Computed values

When SnS₂ (R3̄m, No. 166) is calculated with r2SCAN and r2SCAN+rVV10, the highest polar longitudinal frequency is 360 cm-1. When (NO₂)AsF₆ (C2/m, No. 12) is calculated with r2SCAN+rVV10, the mean electron effective mass is 28.00 m_e. We ran PBEsol on CrB-type ZrSi (-1.2% uniaxial strain along [010]) and found that its volume is 17 Å³/atom. In the lab, unstrained ZrSi (Cmcm) shows a volume of 17.49 Å³/atom (diffraction). When MgZnSe₂ (I4̄2d, No. 122) is calculated with r2SCAN, the volume is 24 Å³/atom. When Zr₂Ti₂CN₃ (R3m, No. 160) is calculated with PET-OMat-S (machine-learned potential), the formation energy is -1.5 eV/atom. We ran r2SCAN+rVV10 on melt-quenched amorphous Sn-In-Si-O (cation ratio Sn:In:Si = 56:39:5) (remark: a learned potential made the glass) and found that its density is 6.47 g/cm³. When Ag₂ZrF₆ (C2/c, No. 15) is calculated with r2SCAN with spin–orbit coupling, the r2SCAN gap with the coupling is 2.64 eV. When Ti2Si2AsSe (P4mm) is calculated with r2SCAN, the formation energy is -0.8 eV/atom. When the AlP (110) [F4̄3m]/CuGaS₂ (110) [I4̄2d] heterojunction is calculated with r2SCAN+rVV10 (remark: this method missed its lab check), the conduction offset (film less substrate) is 0.12 eV. When CoAl₂O₄ (Fd3̄m, No. 227) (start: HSE06) is calculated with spin-polarised G0W0@HSE06 (with r2SCAN+U's spin-orbit coupling added), the band gap by G0W0 from HSE06 with spin-orbit coupling is 6.13 eV, the splitting of the conduction edge between the spins by G0W0 from HSE06 with spin-orbit coupling is 0.00 eV and the margin from the conduction edge up to the lowest empty d level by G0W0 from HSE06 with spin-orbit coupling is 0.51 eV. We ran r2SCAN on PtAu₈Zn₂ (C2/m, No. 12) and found that its interband ε2 (3 eV) is 8.7 and its interband ε2 (5 eV) is 5.3. When MnCu₁₄Zn (Amm2, No. 38) is calculated with r2SCAN, the volume is 12 Å³/atom. We ran r2SCAN+rVV10 on Sr2MgPd4Bi3 (P-4m2) and found that its colour CIELAB (L*) is 77, its colour CIELAB (a*) is -2, its colour CIELAB (b*) is 20 and its colour CIELAB (C*) is 21. When In₃GaP₂Sb₂ (Cm, No. 8) is calculated with r2SCAN, the volume is 29 Å³/atom. When the (01-1) surface of Ca2Fe3IrGe4 (P1) is calculated with r2SCAN, the surface energy is 1.2 J/m2. We ran r2SCAN+U+rVV10 on Cs2NaVCl6 (Fm-3m) (at 300 K) and found that its cubic forces at classical thermal displacements percent of harmonic is 23, its four phonon percent of heat carrying phonons scattering is 17 and its tunnelling percent of conductivity is 15. We ran r2SCAN on K₅U₂O₄F₉ (C2/c, No. 15) and found that its elastic constant (C11) is 59.7 GPa, its elastic constant (C12) is 27.4 GPa, its elastic constant (C13) is 27.0 GPa, its elastic constant (C22) is 48.3 GPa, its elastic constant (C23) is 27.1 GPa and its elastic constant (C33) is 62.3 GPa. When CaIn2O4 (Cmcm) is calculated with r2SCAN, the strongest infrared line is 294 cm-1, the strongest infrared line's intensity is 1293 km/mol, the total infrared intensity is 4812 km/mol and the highest polar longitudinal frequency is 642 cm-1. We ran r2SCAN on Pd5TlSe (P4/mmm) and found that its states at the Fermi level per eV per atom of its element (Pd 4d) is 0.37, its states at the Fermi level per eV per atom of its element (Tl 6s) is 0.061, its states at the Fermi level per eV per atom of its element (Tl 6p) is 0.27 and its states at the Fermi level per eV per atom of its element (Se 4p) is 0.54. We ran r2SCAN on AcZnGeH (P3m1, No. 156) and found that its nearest neighbours (Zn–H) is 1.84 Å, its nearest neighbours (Zn–Ge) is 2.52 Å and its nearest neighbours (Ac–H) is 2.53 Å. We ran r2SCAN with HSE06 band edges on tin on the bismuth site in Bi₂ZnZrO₆ (R3, No. 146) (site 3a at 0 0 0.5) and found that its transition level above valence band (+1/-1) is 2.55 eV and its transition level below conduction band (+1/-1) is 1.71 eV. We ran r2SCAN on Ca₂FeRh₂ (Immm, No. 71) and found that its states at the Fermi level per eV per atom of its element (Ca 3d) is 0.17, its states at the Fermi level per eV per atom of its element (Fe 3d) is 0.45 and its states at the Fermi level per eV per atom of its element (Rh 4d) is 0.33. When CaUMo₄O₁₆ (P2/c, No. 13) is calculated with r2SCAN, the electrons per atom (filled shells, O 2p) is 4.7 and the band centre from the valence band top (filled shells, O 2p) is -2.32 eV. We ran HSE06 on ScFeGeH (P4/nmm, No. 129) and found that its theoretical band gap is 0.0 eV. We ran r2SCAN on LaY₂Mg₃Rh₂Pt (Amm2, No. 38) (remark: metallic, and in good metals electrons carry most of the heat) and found that its bulk over shear modulus is 2.71, its longitudinal sound speed is 4.24 km/s, its transverse sound speed is 2.11 km/s, its mean sound speed is 2.37 km/s, its Debye temperature is 254 K and its minimum lattice thermal conductivity is 0.61 W/(m K). When Li₂HfS₃ (C2/m, No. 12) is calculated with r2SCAN, the electrons per atom (filled shells, Hf 5d) is 2.6, the electrons per atom (filled shells, S 3p) is 4.9 and the band centre from the valence band top (filled shells, S 3p) is -2.13 eV. We ran r2SCAN on Y₁₂Ni₆Bi (Im3̄, No. 204) and found that its plasma frequency is 1.61 eV, its rms Fermi velocity is 1.74 ×10⁵ m/s, its resistivity times mean free path is 37.9 ×10⁻¹⁶ Ω m² and its spin polarisation of current is 21 %. We ran PBEsol on Pb₄STe₃ (C2/m, No. 12) (+1.5% uniaxial strain along [010], other dimensions held) and found that its lowest optical phonon at the zone centre (negative if imaginary) is 14.87 cm⁻¹. When K₃(O₂)₂Cl (Immm, No. 71) is calculated with r2SCAN, the formation energy is -1.2 eV/atom. When CsCuBrCl (Cmcm, No. 63) is calculated with r2SCAN+rVV10 shifted to the HSE06 gap, the refractive index at long wavelengths is 1.83, the electronic permittivity is 3.33, the refractive index at 589 nm is 1.87, the birefringence at long wavelengths is 0.052, the birefringence at 589 nm is 0.064 and the Abbe number is 24. When SrPdAuGa₂ (P4/nmm, No. 129) is calculated with r2SCAN, the mean Bader charge (Sr) is 1.44 e, the mean Bader charge (Pd) is -0.77 e, the mean Bader charge (Au) is -1.26 e and the mean Bader charge (Ga) is 0.29 e. We ran r2SCAN+rVV10 on As2STeSe (P2/m) and found that its lowest optical phonon at the zone centre (negative if imaginary) is -61.78 cm⁻¹.